Computed values

Formula & Space group & System & Theory & Result & experiment \\
\hline
YNiGe2 & Immm & - & r2SCAN meta-GGA & calculated band gap 0.00 eV & - \\
MoSiAs & P4/nmm & - & DFT (PBE) & lowest zone-centre optic mode frequency (negative when imaginary) 122.9 cm^-1 & - \\
SmOI & P4/nmm, No. 129 & - & DFT (PBE) & density 5.76 g/cc; decomposition energy ΔE$_{d}$ (compound minus competing phases) -153 meV per atom & - \\
wurtzite GaN & P6$_{3}$mc, No. 186 & silicon on the gallium site, x_Si = 5.56% & PBE+D3(BJ) & calculated largest spacing between adjacent energy levels near the Fermi level 2.064 eV; calculated energy gap between occupied and unoccupied states 0.000 eV & undoped GaN (wurtzite, P63mc): band gap = 3.4 eV (optical) \\
ZrVC$_{2}$ & P-6m2, No. 187 & in the unit cell of VTaC$_{2}$ & r2SCAN meta-GGA & intrinsic resistivity at 300 K 18.6 μΩ·cm & - \\
Ga$_{2}$Zn$_{3}$Ca & P6/mmm, No. 191 & - & r2SCAN meta-GGA & spectral bandwidth of optical hyperbolicity 0.00 eV; chroma 3; CIE 1976 lightness (L*) 88; CIE a* 0.00; CIELAB b* 3; lowest principal plasma energy 6.08 eV & - \\
Sb$_{2}$Se$_{2}$Te & R3m, No. 160 & 2D sheet, 3 ML & PBE+D3(BJ) & cleavage energy 0.49 J m-2 & - \\
TcCdRb$_{2}$Br$_{6}$ & Fm-3m, No. 225 & - & r2SCAN meta-GGA & density 4.28 g/cc; decomposition energy ΔE$_{d}$ (compound minus competing phases) 146 meV per atom; cohesive energy of the solid 2.86 eV per atom & - \\